DFT-r2SCAN gives PdAu2Ga2 in C2/m an E_above_hull of 103 meV/atom, a cohesive energy (E_coh) of 3.58 eV atom⁻¹, an electronic density of states at the Fermi level N(E_F) of 0.23 per eV per atom, a bare Sommerfeld coefficient of 2.75 mJ/(mol K²), a calculated density of 13.09 g cm⁻³ and a formation energy with SOC of -0.260 eV atom⁻¹.

DFT-r2SCAN predicts that tetragonal FePd2Pt9 in P4/mmm, #123 has an E_above_hull of 1 meV/atom, a cohesive energy (E_coh) of 5.47 eV atom⁻¹, an electronic density of states at the Fermi level N(E_F) of 1.13 per eV per atom, a bare Sommerfeld coefficient of 31.9 mJ/(mol K²), a calculated density of 18.67 g cm⁻³ and a formation energy with SOC of -0.126 eV atom⁻¹.

r²SCAN+rVV10 predicts that amorphous Hf85Si15 oxynitride with 22% N (remark: a learned potential made the glass) has a phonon entropy S_ph (T = 300 K) of 2.33 k_B per atom and an E_ZPE of 73.2 meV/atom.

DFT-r2SCAN predicts that hexagonal V4InC2As in P-6m2, #187 has an E_above_hull of 27 meV/atom, a cohesive energy (E_coh) of 5.43 eV atom⁻¹, an electronic density of states at the Fermi level N(E_F) of 0.52 per eV per atom, a bare Sommerfeld coefficient of 9.84 mJ/(mol K²) and a calculated density of 6.90 g cm⁻³.

PBEsol+DMFT predicts that tetragonal TaAgNiCu in I-4m2, #119 has an electronic specific-heat coefficient γ of 11.300 mJ/(mol K²).

PBEsol+DMFT predicts that monoclinic VReSe3Te in Pm, #6 (biaxial ε_∥ = -2%, (001) plane) has an electronic specific-heat coefficient γ of 4.368 mJ/(mol K²).

DFT-r2SCAN gives tetragonal TiNi4Pt3 in I4/mmm, #139 an E_above_hull of 87 meV/atom, a cohesive energy (E_coh) of 5.42 eV atom⁻¹, an electronic density of states at the Fermi level N(E_F) of 0.64 per eV per atom, a bare Sommerfeld coefficient of 12.08 mJ/(mol K²), a calculated density of 14.03 g cm⁻³ and a formation energy with SOC of -0.371 eV atom⁻¹.

DFT-r2SCAN predicts that Au5Al3 in P4/mmm has an E_above_hull of 47 meV/atom, a cohesive energy (E_coh) of 3.79 eV atom⁻¹, an electronic density of states at the Fermi level N(E_F) of 0.23 per eV per atom, a bare Sommerfeld coefficient of 4.24 mJ/(mol K²), a calculated density of 13.47 g cm⁻³ and a formation energy with SOC of -0.329 eV atom⁻¹.

DFT-r2SCAN gives cubic In4Bi3Sb in P-43m, #215 an average linear CTE at 300 K of 5.549 ppm/°C, a macroscopic Grüneisen parameter at 300 K of 0.586, an isobaric heat capacity at 300 K of 195.52 J/(mol K) and an entropy (298.15 K) of 387.92 J/(mol K).

r²SCAN+rVV10, harmonic predicts that tetragonal MgBe4Se5 in I-4, #82 (element: Mg) has a ratio of upper to lower edge energy of the lowest-energy phonon gap with the r2SCAN meta-GGA (taken as 1 if gapless) of 1.46, a r2SCAN ZPE of 54.5 meV/atom, a r2SCAN phonon entropy S_ph(298 K) of 237 J/(mol K), a magnesium phonon band centre ω_av (r2SCAN) of 275 cm^-1, a vdW-corrected r2SCAN mean force constant ⟨k⟩ of Mg atoms of 121 N/m and a one-dimensional root-mean-square displacement of magnesium at 0 K from r2SCAN of 0.0569 Å.

DFT-r2SCAN gives orthorhombic Y4Cu3Ag in Pmmm, #47 an E_above_hull of 25 meV/atom, a cohesive energy (E_coh) of 4.12 eV atom⁻¹, an electronic density of states at the Fermi level N(E_F) of 0.54 per eV per atom, a bare Sommerfeld coefficient of 10.24 mJ/(mol K²) and a calculated density of 6.30 g cm⁻³.

Eliashberg theory (on r²SCAN's linear response, with PBEsol's spin-orbit correction) gives rhombohedral PtTe in R-3m, #166 a Sommerfeld coefficient γ (r2SCAN, SOC-corrected where applicable) of 3.05 mJ/(mol K²), an anisotropic Eliashberg Tc with the r2SCAN functional (incl. SOC correction, if any) of 0.3 K, a r2SCAN electron-phonon coupling constant λ including any spin-orbit correction of 0.43, an isotropic Eliashberg T_c (r2SCAN, SOC-corrected where applicable) of 0.3 K, a clean-limit London penetration depth (r2SCAN, with any spin-orbit correction) of 43 nm and an intrinsic coherence length ξ_0 (r²SCAN, SOC-corrected where applicable) of 2860 nm. Experimentally, it has a Sommerfeld coefficient of 3 mJ/(mol K²) (from 0.63 to 2.3 K, from the heat capacity, on a single crystal).

PBEsol+DMFT predicts that orthorhombic TaNi3 in Pmmn, #59 has an electronic specific-heat coefficient γ of 6.580 mJ/(mol K²).

DFT-r2SCAN predicts that WMn3Pd12 in P4/mmm has an E_above_hull of 13 meV/atom, a cohesive energy (E_coh) of 4.47 eV atom⁻¹, an electronic density of states at the Fermi level N(E_F) of 0.53 per eV per atom, a bare Sommerfeld coefficient of 19.8 mJ/(mol K²), a calculated density of 11.35 g cm⁻³ and a formation energy with SOC of -0.284 eV atom⁻¹.

DFT-r2SCAN predicts that orthorhombic Ni5Pd in Cmmm, #65 has an E_above_hull of 33 meV/atom, a cohesive energy (E_coh) of 4.53 eV atom⁻¹, an electronic density of states at the Fermi level N(E_F) of 1.23 per eV per atom, a bare Sommerfeld coefficient of 17.46 mJ/(mol K²) and a calculated density of 9.77 g cm⁻³.

DFT-r2SCAN gives orthorhombic Cu2InS3 in Fdd2, #43 an E_above_hull of 0.0 meV/atom, a cohesive energy (E_coh) of 3.71 eV atom⁻¹, an electronic density of states at the Fermi level N(E_F) of 0.45 per eV per atom, a bare Sommerfeld coefficient of 6.42 mJ/(mol K²) and a calculated density of 4.73 g cm⁻³.

r²SCAN+U+rVV10 predicts that monoclinic MnICl3 in P21/c, #14 has an E_above_hull of 94 meV/atom, an electronic density of states at the Fermi level N(E_F) of 0.28 per eV per atom, a bare Sommerfeld coefficient of 3.30 mJ/(mol K²), a calculated density of 3.50 g cm⁻³ and a formation energy with SOC of -0.974 eV atom⁻¹.

r²SCAN+rVV10 gives wurtz-stannite Ag2CdSnS4 a constant-volume heat capacity at 50 K of 76.0 J/(mol K), a constant-volume heat capacity at 100 K of 124.0 J/(mol K), a constant-volume heat capacity at 200 K of 169.6 J/(mol K), a constant-volume heat capacity at 298 K of 184.8 J/(mol K), a constant-volume heat capacity at 600 K of 196.0 J/(mol K) and a constant-volume heat capacity at 1000 K of 198.4 J/(mol K).

PBEsol+DMFT predicts that SrCoGa in P4/nmm has an electronic specific-heat coefficient γ of 3.846 mJ/(mol K²).

PBEsol+DMFT predicts that HfRhIrSn in F-43m has an electronic specific-heat coefficient γ of 7.540 mJ/(mol K²).

r²SCAN+rVV10 gives cubic K2RhCl6 in Fm-3m, #225 an E_above_hull of 0.0 meV/atom, a cohesive energy (E_coh) of 3.23 eV atom⁻¹, an electronic density of states at the Fermi level N(E_F) of 0.61 per eV per atom, a bare Sommerfeld coefficient of 12.87 mJ/(mol K²) and a calculated density of 2.98 g cm⁻³.

DFT-r2SCAN predicts that tetragonal Co3Pt5 in P4/mmm, #123 has an E_above_hull of 1 meV/atom, a cohesive energy (E_coh) of 5.47 eV atom⁻¹, an electronic density of states at the Fermi level N(E_F) of 0.68 per eV per atom, a bare Sommerfeld coefficient of 12.72 mJ/(mol K²), a calculated density of 17.26 g cm⁻³ and a formation energy with SOC of -0.132 eV atom⁻¹.

PET-MAD, harmonic, at constant volume, on a structure that the potential relaxed and DFT didn't gives orthorhombic AgBi2SbO6 in Pbcn, #60 a harmonic vibrational heat capacity at T = 298 K using a machine-learning force field (MLFF) of 203 J/(mol K).

DFT-r2SCAN predicts that tetragonal Ba2CuIn4Ga3 in P-4m2, #115 has an E_above_hull of 57 meV/atom, a cohesive energy (E_coh) of 3.04 eV atom⁻¹, an electronic density of states at the Fermi level N(E_F) of 0.31 per eV per atom, a bare Sommerfeld coefficient of 7.4 mJ/(mol K²) and a calculated density of 6.53 g cm⁻³.

r²SCAN+rVV10 predicts that Y6MgTe8 in Fm-3m has an E_above_hull of 35 meV/atom, a cohesive energy (E_coh) of 4.73 eV atom⁻¹, an electronic density of states at the Fermi level N(E_F) of 0.28 per eV per atom, a bare Sommerfeld coefficient of 10.1 mJ/(mol K²), a calculated density of 5.73 g cm⁻³ and a formation energy with SOC of -1.529 eV atom⁻¹.

DFT-r2SCAN gives monoclinic Sr2(CN2)Cl2 in C2/m, #12 a constant-volume heat capacity at 50 K of 40.6 J/(mol K), a constant-volume heat capacity at 100 K of 89.6 J/(mol K), a constant-volume heat capacity at 200 K of 126.7 J/(mol K), a constant-volume heat capacity at 298 K of 140.7 J/(mol K), a constant-volume heat capacity at 600 K of 158.2 J/(mol K) and a constant-volume heat capacity at 1000 K of 166.6 J/(mol K).

PBEsol+DMFT predicts that 1T-niobium(IV) telluride (NbTe2) (-1.5% [1-100] uniaxial strain) has an electronic specific-heat coefficient γ of 5.589 mJ/(mol K²). In experiments on unstrained NbTe2 (C2/m), the Sommerfeld coefficient is 3 mJ/(mol K²).

r²SCAN+rVV10 predicts that monoclinic Rh3Bi2Te2 in C2/m, #12 has an E_above_hull of 82 meV/atom, a cohesive energy (E_coh) of 4.23 eV atom⁻¹, an electronic density of states at the Fermi level N(E_F) of 0.53 per eV per atom, a bare Sommerfeld coefficient of 8.75 mJ/(mol K²), a calculated density of 10 g cm⁻³ and a formation energy with SOC of -0.242 eV atom⁻¹.

DFT-r2SCAN gives monoclinic Na2Ho2B2TeO10 in P21/c, #14 a constant-volume heat capacity at 50 K of 48 J/(mol K), a constant-volume heat capacity at 100 K of 129 J/(mol K), a constant-volume heat capacity at 200 K of 236 J/(mol K), a constant-volume heat capacity at 298 K of 298 J/(mol K), a constant-volume heat capacity at 600 K of 374 J/(mol K) and a constant-volume heat capacity at 1000 K of 403 J/(mol K).

PBEsol+DMFT predicts that C49-titanium disilicide (TiSi2) has an electronic specific-heat coefficient γ of 1.809 mJ/(mol K²). As measured, TiSi2 (face-centred orthorhombic, Fddd) has a Sommerfeld coefficient of 3.36 mJ/(mol K²) (single crystal, low-temperature heat capacity).

PBEsol+DMFT predicts that orthorhombic CrCo3 in Pmmm, #47 has an electronic specific-heat coefficient γ of 29.056 mJ/(mol K²).

DFT-PBEsol predicts that cubic CuIn2 in Fm-3m, #225 has a lowest Γ-point phonon frequency excluding acoustic modes (imaginary reported as negative) of 124.7 cm^-1, an average linear CTE at 300 K of 18.68 ppm/°C, a macroscopic Grüneisen parameter at 300 K of 1.998, an isobaric heat capacity at 300 K of 75.87 J/(mol K) and an entropy (298.15 K) of 126.36 J/(mol K).